First-principles data

[HSE06@PBE] wurtzite BN, ε_biax = -2% in the (10-10) plane: theoretical lowest direct bandgap = 9.741 eV; vs experiment: BN (hexagonal (layered), P63/mmc): smallest direct gap = 6.42 eV (film, 300 K, photocurrent excitation spectroscopy)
[r2SCAN] K3AuO (space group Pm-3m), at 4.5 GPa: theoretical lowest direct bandgap = 0.617 eV
[PBEsol] YNbO4 (space group P21/c), +2.4% [001] uniaxial strain: theoretical lowest direct bandgap = 2.047 eV; vs experiment: unstrained YNbO4 (monoclinic fergusonite, C2/c): band gap = 4.55 eV (powder, UV-vis diffuse reflectance)
[PBEsol] tetragonal Zn3P2, ε_biax = +3% in the (100) plane (remark: doubtful: the gap is so narrow that the bands may be crossed or inverted): theoretical lowest direct bandgap = 0.033 eV; vs experiment: unstrained Zn3P2 (P42/nmc): band gap = 1.5 eV (300 K, direct)
[PBEsol+SOC] zinc-blende InP, at 2 GPa: theoretical lowest direct bandgap = 0.693 eV; vs experiment: InP (F-43m) at ambient pressure: band gap = 1.34 eV (298 K)
[HSE06] YScGaN3 (space group P3m1), at the lattice parameters of YScInN3: theoretical lowest direct bandgap = 2.454 eV
[PBEsol] ScYO3 (space group R3c), under uniaxial strain of -2.25% in the [0001] direction, other dimensions fixed: theoretical lowest direct bandgap = 4.425 eV
[HSE06@PBE] rock-salt SrS (space group Fm-3m), +2.4% [111] uniaxial strain: theoretical lowest direct bandgap = 3.959 eV; vs experiment: unstrained SrS (NaCl structure, Fm-3m): smallest direct gap = 4.83 eV (2 K, at X)
[GW (G0W0 from PBE)] zinc-blende AlP, at 6 GPa: theoretical lowest direct bandgap = 4.525 eV; vs experiment: AlP (F-43m) at ambient pressure: smallest direct gap = 3.6 eV (298 K, at zone centre)
[LDA] ε-In2S3: theoretical lowest direct bandgap = 0.766 eV; vs experiment: In2S3 (β, I41/amd): smallest direct gap = 2.03 eV (300 K, optical)
[r2SCAN+D3(BJ)] Bi2Te2S, 2D sheet, bilayer, parallel stacking, Te over Te: theoretical lowest direct bandgap = 1.247 eV
[HSE06@PBE] Na2HF (space group P4/mmm): theoretical lowest direct bandgap = 6.224 eV